First-principles data

Within DFT (r2SCAN), monoclinic LaSiP3 (space group P2_1/c, #14) (at T = 300 K) is found to have a κ_lat (a axis) of 4.8 W m-1 K-1, a b-axis lattice thermal conductivity of 3.5 W m-1 K-1 and a lattice thermal conductivity along [001] of 4.2 W m-1 K-1.
orthorhombic Mg5Ag2 (space group Ibam, #72) was studied in DFT (r2SCAN), where its modulus of rigidity equals 15.2 GPa, its Young modulus equals 41.6 GPa, its Poisson's ratio equals 0.37, its crystal density equals 3.95 g/cm3, its bulk modulus equals 52.8 GPa and its universal anisotropy equals 6.0.
monoclinic FeTe3O7Br (space group P2_1/c, #14) was studied in hybrid DFT (HSE06), where its largest magnitude of the magnetisation integrated over one Fe-centred atomic sphere equals 3.88 μ_B and its largest magnitude of the magnetisation integrated over one O-centred atomic sphere equals 0.16 μ_B.
Within Boltzmann equation in the hybrid HSE06, monoclinic PbGa4O8 (space group C2/m, #12) is found to have a proportion of κ_lat carried by interband phonon tunnelling at 300 K in HSE06 of 4.14 %, a HSE06 Boltzmann-transport lattice thermal conductivity anisotropy (highest/lowest direction) at 300 K of 2.19, a smallest principal value of the HSE06 BTE lattice thermal conductivity tensor at 300 K of 5.76 W m-1 K-1, a mode-averaged phonon linewidth normalized by frequency at 300 K with the HSE06 hybrid functional of 1.8 % and a direction-averaged lattice thermal conductivity κ_lat at 300 K from the HSE06 phonon BTE of 8.84 W m-1 K-1.
BaCuScSe3 (space group Cmcm) (at 300 K) was studied in DFT (r2SCAN), where its 50% thermal conductivity accumulation frequency at 100 nm grain size equals 56 cm^-1 and its 90% thermal conductivity accumulation frequency at 100 nm grain size equals 155 cm^-1.
triclinic (UO2)2(C2O4)(OH)2·2H2O (space group P-1, #2) was studied in r²SCAN+rVV10, where its heat capacity per unit mass at constant volume and 298 K equals 0.454 kJ/(kg K).
Within DFT (r2SCAN), monoclinic Sc6CO5 (space group C2/m, #12) is found to have a daylight transmittance of a 10 nm film of 80 %, a hyperbolic bandwidth of 0.00 eV and an average interband ε₂ between 800 and 2500 nm of 18.
bismuthinite (Bi2S3) (at T = 300 K) was studied in r²SCAN+rVV10, where its median mean free path of heat-carrying phonons equals 15 nm, its median heat-carrier speed equals 1.5 km/s and its median lifetime of the phonons responsible for heat conduction equals 10 ps.
Electron transport in monoclinic Mg2ZnN2 (space group C2/m, #12) was studied in r²SCAN + spin-orbit coupling (remark: The undoped crystal's own electrons and holes change the coefficient by 10 μV/K or more up to 10¹⁸ per cm³ at 900 K, and the second set's often at heavier doping and lower temperature too. Those values hang on the gap, and on giving electrons and holes the same relaxation time. r2SCAN usually makes a gap too narrow. HSE06 gives these bands a gap of 1.71 eV), where its maximum S²σ/τ at 300 K equals 1.9 ×10¹⁰ W/(m K² s), its maximum S²σ/τ at 600 K equals 5.3 ×10¹⁰ W/(m K² s) and its maximum S²σ/τ at 900 K equals 9.6 ×10¹⁰ W/(m K² s).
triclinic C12H12F6N4Si (space group P-1, #2) was studied in hybrid DFT (HSE06), where its calculated energy band gap equals 4.45 eV.
trigonal BaRuTeO6 (space group P312, #149) (at T = 300 K) was studied in DFT (r2SCAN), where its κ_lat (a axis) equals 6.4 W m-1 K-1, its b-axis lattice thermal conductivity equals 6.4 W m-1 K-1 and its lattice thermal conductivity along [001] equals 3.2 W m-1 K-1.
orthorhombic Ag2IrWO6 (space group Cmcm, #63) was studied in DFT (r2SCAN), where its mean atomic volume equals 12.4 Å^3/atom.
Within PET-MAD-S 1.6 (machine-learned potential), bromine on the chlorine site (Br_Cl) (4-fold site) in monoclinic RbBeCl3 (space group C2/m, #12) (1 of 18 replaced) is found to have a ΔE_sub of 0.50 eV.
Within hybrid DFT (HSE06), Dy on Sn's site in AlSnSbO6 (space group P-31c) (remark: further charges may be stable; 4f levels left out) is found to have a (0/−1) acceptor level above the valence band of 0.72 eV and a (0/−1) acceptor level below the conduction band of 2.84 eV.
GeTe2 (space group I-42d) was studied in HSE06 + spin-orbit coupling, where its S_undoped(600 K) equals -48 μV K⁻¹ and its S_undoped(900 K) equals -46 μV K⁻¹.
Within DFT (r2SCAN), orthorhombic Pd6Cu5Ag (space group Cmmm, #65) is found to have a plasma frequency ωp of 6.27 eV, a r.m.s. Fermi speed of 6.78 ×10⁵ m/s, a ρ0λ product of 9.42 ×10⁻¹⁶ Ω m², a lowest Drude plasma frequency of 5.95 eV, a maximum plasma frequency of 6.47 eV and a best-axis ρλ of 8.41 ×10⁻¹⁶ Ω m².
Within DFT (r2SCAN), the (103) surface of CuBe2GaS4 (space group I-4) is found to have a surface formation energy of 0.76 J/m².
Within hybrid DFT (HSE06), rhombohedral Li2Lu2Pd2PbSi (space group R3m, #160) is found to have an enthalpy of formation of -0.76 eV per atom.
trigonal HgAs2O6 (space group P-31m, #162) was studied in DD-r²SCANH with spin-orbit coupling, where its Eg^dir − Eg (DD-r2SCANH) equals 0.85 eV.
Within r²SCAN+rVV10, rhombohedral Mn3PSe8 (space group R-3m, #166) (at T = 300 K) is found to have a cubic anharmonicity of the forces at classical thermal amplitudes as a percentage of the harmonic term of 18, a percent of heat-carrying phonon scattering due to four-phonon processes of 4 and an off-diagonal contribution to lattice thermal conductivity in percent of 1.
Within r²SCAN shifted to the HSE06 gap, trigonal TlHgRhF6 (space group P312, #149) is found to have a long-wavelength refractive index of 1.72, an electronic dielectric constant of 2.97, a real part of the complex refractive index at 589 nm of 1.77, a static electronic birefringence of 0.082, a birefringence (λ = 589 nm) of 0.102 and a reciprocal dispersive power of 20.
triclinic C9H7ClN2 (space group P-1, #2) was studied in r²SCAN+rVV10, where its mean atomic volume equals 10.0 Å^3/atom. In experiments on C9H7ClN2 (P-1), the volume is 10.61 Å³/atom (200 K, diffraction).
Within DFT (r2SCAN), tetragonal MgP (space group P4_2/mnm, #136) is found to have an average Bader charge of Mg of 1.61 e and an average Bader charge of P of -1.61 e.
Within r²SCAN+rVV10, monoclinic Rb3KTh2Te6 (space group C2/m, #12) is found to have a Th quadrupolar coupling constant CQ (absolute value) of 781 MHz and a highest Th NQR frequency of 211 MHz.